Crystal	Space group	System	Functional	Remark	Result	expt.
ZrPdGe	Pnma	-	r2SCAN meta-GGA	may be too low, without LO-TO splitting	ω_max 256 1/cm	-
V4Mo5Cr	P4/mmm	-	r2SCAN meta-GGA	-	PDOS(EF) of vanadium 3d orbitals per eV per atom of V 0.52; PDOS(EF) of molybdenum 4d orbitals per eV per atom of Mo 0.37; PDOS(EF) of chromium 3d orbitals per eV per atom of Cr 0.45	-
Pu2Br4F	R-3m	-	r2SCAN+rVV10	-	magnetization 0.65 T; spin polarization at the Fermi level 100 %	-
La2Mg12In7	P-3	-	r2SCAN meta-GGA	-	atomic volume 25.2 Å³ per atom	-
Tl2PbHfSe4	C2/c	-	r2SCAN+rVV10	-	convex hull distance ΔE_hull 0.0 meV/atom; cohesive energy 4.11 eV/atom; calculated density 8.24 g/cm^3; formation energy E_f calculated with spin–orbit coupling (SOC) -0.885 eV/atom	-
La3(SeO3)4F	P63mc	-	r2SCAN meta-GGA	-	convex hull distance ΔE_hull 0.0 meV/atom; cohesive energy 5.06 eV/atom; calculated density 4.28 g/cm^3	-
La4Rh3Bi8	P-4m2	-	r2SCAN+rVV10	-	mean atoms-in-molecules (AIM) charge on La 1.49 e; mean atoms-in-molecules (AIM) charge on Rh -0.77 e; mean atoms-in-molecules (AIM) charge on Bi -0.46 e	-
honeycomb lithium iridate	-	-	BLYP	-	calculated minimum direct energy gap 0.22 eV	band gap 0.34 eV (optical conductivity onset)
MnNi2Pd	P4/mmm	-	r2SCAN meta-GGA	-	L* 81; CIELAB a* -4; CIELAB b* -1; CIE 1976 a,b chroma 4	-
LuSbI6	C2	+2% biaxial strain in the (001) plane	r2SCAN+D3(BJ)	-	calculated smallest direct gap 2.781 eV	-
Cr3Mn4 (1 0 1) surface	I4/mmm	8.2 Å thick film	HSE06 hybrid DFT	-	calculated VBM–CBM gap 0.00 eV	-
Mg2ZnSe2S	Cmc21	antisite Mg on the Zn sublattice (MgZn)	r2SCAN with HSE06 band edges	-	unpaired electron count at charge +1 1; unpaired electron count at charge 0 0.00	-
KAg2CeI6	R-3	-	r2SCAN+U	-	convex hull distance ΔE_hull 52 meV/atom; calculated density 4.27 g/cm^3	-
Ba2ZnThTe5	Cmc21	-	r2SCAN+rVV10	-	thorium 5f band centre (filled states only, valence band top at zero) -1.25 eV; n(Te 5s) per atom summed over filled states 1.8; tellurium 5s band centre (filled states only, valence band top at zero) -10.26 eV; n(Te 5p) per atom summed over filled states 4.9; tellurium 5p band centre (filled states only, valence band top at zero) -1.79 eV	-
ErPd2Si	Pnma	-	r2SCAN meta-GGA	-	ε″ (interband, 3 eV) 11; ε″ (interband, 5 eV) 7.0	-
silicon(IV) oxide	C2/m	-	HSE06 hybrid DFT	-	calculated minimum direct energy gap 7.35 eV	SiO2 (P42/mnm): optical gap 8.75 eV (single crystal, 290 K, optical absorption threshold)